Experimental results

compound & method & cell volume \\
\hline
LuMg (Pm-3m, 2 atoms per cell, diffraction) & experiment & 50.65 Å³, or 25.33 Å³ per atom \\